Q: What does r2SCAN give for Ba3Mg2Cd4Zn6 in I4/mmm?
A: The V/N is 25 Å^3/atom.

Q: What does r2SCAN+rVV10 give for GaPSeS3 in #14?
A: The V/N is 24 Å^3/atom.

Task: estimate the r2SCAN result for SmAg4In in #216.
Answer: V/N 20 Å^3/atom

Q: What does PBEsol give for diamond cubic tin?
A: The V/N is 35 Å^3/atom.
Experiment gives it a volume of 34.19 Å³/atom (diffraction).

Task: estimate the r2SCAN result for NaSrLaI6 in #163.
Answer: V/N 45 Å^3/atom

Q: What does AM05 give for CuPt-type PtAg?
A: The V/N is 15 Å^3/atom.

Task: estimate the r2SCAN result for Sc3Ni3GaSi2 in #189.
Answer: V/N 15 Å^3/atom

Q: What does r2SCAN+rVV10 give for BaPb4S5 in R-3m?
A: The V/N is 27 Å^3/atom.